{"compound": "CH2N4", "space_group": "P1", "method": "r2SCAN+rVV10", "maximum phonon frequency [1/cm]": 3291, "highest LO phonon frequency at Γ [1/cm]": 3291, "mean vibrational frequency [1/cm]": 1009, "Debye temp. (from avg. phonon frequency) [K]": 1935, "width of the largest phonon bandgap [1/cm]": 1134, "ZPE [meV atom⁻¹]": 187.6}
{"compound": "3R-WSe2", "method": "r2SCAN+rVV10", "maximum phonon frequency [1/cm]": 310, "mean vibrational frequency [1/cm]": 190, "Debye temp. (from avg. phonon frequency) [K]": 365, "width of the largest phonon bandgap [1/cm]": 30, "ZPE [meV atom⁻¹]": 35.3, "cV(298 K) [J/(g K)]": 0.203, "measured": "WSe2 (P63/mmc): Debye temperature 235 K (polycrystal, calorimetric, relaxation calorimetry)"}
{"compound": "Al3 Br12 Nd1", "space_group": "#152", "method": "r2SCAN+rVV10", "remark": "has imaginary modes", "maximum phonon frequency [1/cm]": 476, "highest LO phonon frequency at Γ [1/cm]": 476}
{"compound": "Ba2 O5 Sb2", "space_group": "#14", "method": "r²SCAN", "maximum phonon frequency [1/cm]": 677, "highest LO phonon frequency at Γ [1/cm]": 677, "mean vibrational frequency [1/cm]": 247, "Debye temp. (from avg. phonon frequency) [K]": 474, "width of the largest phonon bandgap [1/cm]": 63, "ZPE [meV atom⁻¹]": 46.0}
{"compound": "B1 La3 S6", "space_group": "#36", "method": "r²SCAN", "maximum phonon frequency [1/cm]": 589, "mean vibrational frequency [1/cm]": 222, "Debye temp. (from avg. phonon frequency) [K]": 427, "width of the largest phonon bandgap [1/cm]": 158, "ZPE [meV atom⁻¹]": 41.4, "cV(298 K) [J/(g K)]": 0.357}
{"compound": "Cu1 Ge1 In1 Se4", "space_group": "#82", "method": "r2SCAN+rVV10", "maximum phonon frequency [1/cm]": 282, "highest LO phonon frequency at Γ [1/cm]": 282, "mean vibrational frequency [1/cm]": 149, "Debye temp. (from avg. phonon frequency) [K]": 286, "width of the largest phonon bandgap [1/cm]": 17, "ZPE [meV atom⁻¹]": 27.7}
{"compound": "Fe3Ge2", "space_group": "R-3m", "method": "r²SCAN", "maximum phonon frequency [1/cm]": 316, "mean vibrational frequency [1/cm]": 197, "Debye temp. (from avg. phonon frequency) [K]": 378, "width of the largest phonon bandgap [1/cm]": 0, "ZPE [meV atom⁻¹]": 36.7, "cV(298 K) [J/(g K)]": 0.367}
{"compound": "ordered Mg0.25Zn0.75O", "space_group": "#8", "method": "r²SCAN", "maximum phonon frequency [1/cm]": 632, "highest LO phonon frequency at Γ [1/cm]": 632, "mean vibrational frequency [1/cm]": 340, "Debye temp. (from avg. phonon frequency) [K]": 652, "width of the largest phonon bandgap [1/cm]": 0, "ZPE [meV atom⁻¹]": 63.2}
{"compound": "O9 Sr4 Ta2", "space_group": "#165", "method": "r²SCAN", "maximum phonon frequency [1/cm]": 758, "mean vibrational frequency [1/cm]": 311, "Debye temp. (from avg. phonon frequency) [K]": 598, "width of the largest phonon bandgap [1/cm]": 14, "ZPE [meV atom⁻¹]": 57.9, "cV(298 K) [J/(g K)]": 0.352}
{"compound": "AlWO4", "space_group": "C2/m", "method": "r2SCAN+U", "maximum phonon frequency [1/cm]": 912, "highest LO phonon frequency at Γ [1/cm]": 900, "mean vibrational frequency [1/cm]": 445, "Debye temp. (from avg. phonon frequency) [K]": 854, "width of the largest phonon bandgap [1/cm]": 0, "ZPE [meV atom⁻¹]": 82.8}
{"compound": "CrP2O8", "space_group": "C2/c", "method": "r²SCAN", "remark": "may be too low, without LO-TO splitting", "maximum phonon frequency [1/cm]": 1166}
{"compound": "Cd1 O3 Se1", "space_group": "#62", "method": "r²SCAN", "maximum phonon frequency [1/cm]": 797, "highest LO phonon frequency at Γ [1/cm]": 797, "mean vibrational frequency [1/cm]": 325, "Debye temp. (from avg. phonon frequency) [K]": 623, "width of the largest phonon bandgap [1/cm]": 150, "ZPE [meV atom⁻¹]": 60.4}
{"compound": "Cl1 H1 Mn1 O1", "space_group": "#62", "method": "r2SCAN+U+rVV10", "maximum phonon frequency [1/cm]": 3773, "highest LO phonon frequency at Γ [1/cm]": 3773, "mean vibrational frequency [1/cm]": 591, "Debye temp. (from avg. phonon frequency) [K]": 1133, "width of the largest phonon bandgap [1/cm]": 2942, "ZPE [meV atom⁻¹]": 109.8}
{"compound": "epsilon-Bi2O3", "space_group": "Pccn", "method": "r²SCAN", "maximum phonon frequency [1/cm]": 618, "mean vibrational frequency [1/cm]": 272, "Debye temp. (from avg. phonon frequency) [K]": 521, "width of the largest phonon bandgap [1/cm]": 8, "ZPE [meV atom⁻¹]": 50.5, "cV(298 K) [J/(g K)]": 0.223, "measured": "Bi2O3 (α, P21/c): Debye temperature 316 K"}
{"compound": "I1 O6 Ra1 Tl1", "space_group": "#149", "method": "r²SCAN", "maximum phonon frequency [1/cm]": 691, "highest LO phonon frequency at Γ [1/cm]": 691, "mean vibrational frequency [1/cm]": 327, "Debye temp. (from avg. phonon frequency) [K]": 627, "width of the largest phonon bandgap [1/cm]": 66, "ZPE [meV atom⁻¹]": 60.8}
{"compound": "ZnAl2O4 spinel", "method": "r²SCAN", "maximum phonon frequency [1/cm]": 830, "highest LO phonon frequency at Γ [1/cm]": 830, "mean vibrational frequency [1/cm]": 453, "Debye temp. (from avg. phonon frequency) [K]": 869, "width of the largest phonon bandgap [1/cm]": 0, "ZPE [meV atom⁻¹]": 84.2}